DFT results

Pt4SnSe6 (space group P3m1) / DFT-HSE06 / V/N: 24.6 Å³ per atom
MgZnO2 (space group R-3m), +0.8% uniaxial strain along [1-100] / PET-OMAD-S (machine-learned potential) / V/N: 9.6 Å³ per atom
chalcopyrite lithium aluminum telluride / DFT-PBEsol / V/N: 29.5 Å³ per atom
beta-copper thiocyanate (space group P63mc) / r2SCAN+rVV10 / V/N: 16.6 Å³ per atom; vs experiment: CuSCN (Pbca): volume 16.53 Å³/atom (diffraction)